Formula; Space group; System; Method; Remark; Result; lab value
LiSrP; P4/nmm; -; r2SCAN meta-GGA; -; formation enthalpy -1.15 eV/atom; -
Mg₂SCl₂; P-3m1; orbitals: Cl Mg S; r2SCAN+rVV10; -; calculated isolated monolayer bandgap 4.77 eV; -
WSSe; P-3m1; sheared by +1.5% between the [1-100] and [11-20] axes; GW (G₀W₀@PBE); -; calculated E_gap 1.12 eV; WSSe (P3m1): optical gap 1.84 eV (film, 1 layer, photoluminescence band centre)
Th₃SiC; Cmcm; -; r2SCAN meta-GGA; -; atomic volume 24.2 Å³/atom; -
ZrTl; P4/mmm; -; r2SCAN meta-GGA; -; formation enthalpy -0.16 eV/atom; -
Lu2TaMoC4; R-3m; -; r2SCAN meta-GGA; -; net magnetization 0.00 μ_B/atom; -
ScICl; C2/m; -; r2SCAN+rVV10; -; "calculated density 4.11 g/cm³; signed distance to the hull of all other phases (positive above) 1 meV/atom; cohesive energy Ec 4.12 eV/atom"; -
Li₂BaBr₄; I-42m; -; r2SCAN+rVV10; -; formation enthalpy -1.96 eV/atom; -
NaReO₄; Cmcm; -; r2SCAN meta-GGA; -; "calculated density 4.64 g/cm³; signed distance to the hull of all other phases (positive above) 14 meV/atom; cohesive energy Ec 5.30 eV/atom"; NaReO4 (I41/a): density 5.39 g/cm³
SrI₂; P-3m1; -; vdW-DF3-opt2; -; "calculated density 4.26 g/cm³; signed distance to the hull of all other phases (positive above) 15 meV/atom"; SrI2 (Pbca): density 4.55 g/cm³
CaCN₂; R-3m; -; DFT-LDA; -; formation enthalpy -1.18 eV/atom; formation enthalpy -83.8 kcal/mol (298 K)
Na5AuBi2; P-6m2; -; r2SCAN with spin-orbit coupling; -; "r2SCAN+SOC band gap 0.55 eV; r2SCAN topological gap 0.00 eV"; -
Tm2Tc2O7; Fd-3m; -; r2SCAN meta-GGA; 4f moments left out; "largest atom-resolved magnetic moment 1.70 Bohr magnetons; μ_0M_s 0.00 T; energy by which FM order is favored over the best competing order -45 meV per magnetic atom"; -
HfZrTi2N4; P4mm; -; DFT (PBEsol); -; formation enthalpy -1.87 eV/atom; -
Mn₂Be; I4/mcm; double counting: fixed, kelvin: 600; PBEsol+DMFT at 600 K with a fixed double counting; -; percentage of magnetic-ion-derived states at the poorer edge of the DMFT gap Eg, reported as 0 if Eg is zero or set by a wide band 0.0 %; -
stibnite (Sb₂S₃); -; -; DD-r2SCANH with spin-orbit coupling; -; calculated E_gap 1.79 eV; band gap 1.7 eV (0 K)
Ca₃Co₂O₅Br₂; I4/mmm; -; r2SCAN+rVV10; -; "calculated density 4.36 g/cm³; signed distance to the hull of all other phases (positive above) 101 meV/atom; cohesive energy Ec 5.00 eV/atom"; -
LiNiCo3O8; R-3m; -; r2SCAN meta-GGA; -; "calculated density 4.71 g/cm³; signed distance to the hull of all other phases (positive above) 75 meV/atom; cohesive energy Ec 4.55 eV/atom; Fermi-level density of states 0.29 per eV per atom"; -
Na3AlF6; R3; -; r2SCAN meta-GGA; -; "calculated density 2.93 g/cm³; cohesive energy Ec 4.60 eV/atom"; Na3AlF6 (cryolite, P21/c): density 2900 kg/m³, or 2.9 g/cm³ (298 K)
RbReO4; I41/a; -; r2SCAN meta-GGA; -; "calculated density 4.95 g/cm³; signed distance to the hull of all other phases (positive above) -184 meV/atom; cohesive energy Ec 5.33 eV/atom"; density 4.99 g/cm³ (H0_4)
ThGe; Fm-3m; -; r2SCAN meta-GGA; -; "energy width of the hyperbolic regime 0.00 eV; C* (CIE L*C*h) 4; color coordinate L* 70; a* value 1; CIE b* -3; lowest plasma energy ħω_p over all polarisations 1.70 eV"; -
BaTa2O6; P63/mcm; -; DFT (PBE); -; net magnetization 0.00 μ_B/atom; -
LiCd₂Te₂F₁₃; P1; -; r2SCAN meta-GGA; -; optical dielectric constant calculated with r2SCAN 2.43; -
Cd₂In₂O₅; P-3m1; two-dimensional structure, layer number N = 1; PBE+D3(BJ); -; energy of cleavage 0.39 J/m²; -
K₂MnF₅; P-1; -; r2SCAN+U+rVV10; -; atomic volume 15.5 Å³/atom; -
La3TiVN6; I4mm; no spin; DFT (PBE); -; compression modulus 149 GPa; -
C; R-3m; two-dimensional structure, layer number N = 1; DFT-LDA; -; energy of cleavage 0.18 J/m²; -
Pb₂MgWO₆; Fm-3m; -; HSE06 hybrid DFT; -; net magnetization 0.00 μ_B/atom; -
D022 VAl₃; -; +4.5% [110] uniaxial strain, lateral dimensions fixed; DFT-LDA; -; "⟨vF⟩ 2.079 10⁵ m/s; E_strain 25.20 meV/atom; σ_uniaxial (tensile > 0) 12.03 GPa"; -
Pt₂MnAl; P4/mmm; -; r2SCAN meta-GGA; -; "calculated density 13.52 g/cm³; signed distance to the hull of all other phases (positive above) 20 meV/atom; cohesive energy Ec 5.46 eV/atom; Fermi-level density of states 0.18 per eV per atom"; -
DyPd₂In; Fm-3m; -; r2SCAN meta-GGA; 4f moments left out; net magnetization 0.00 μ_B/atom; -
SnNbS₂; R-3m; -; DFT (PBE); -; atomic volume 21.6 Å³/atom; SnNbS2 (P63/mmc): volume 20.78 Å³/atom (diffraction)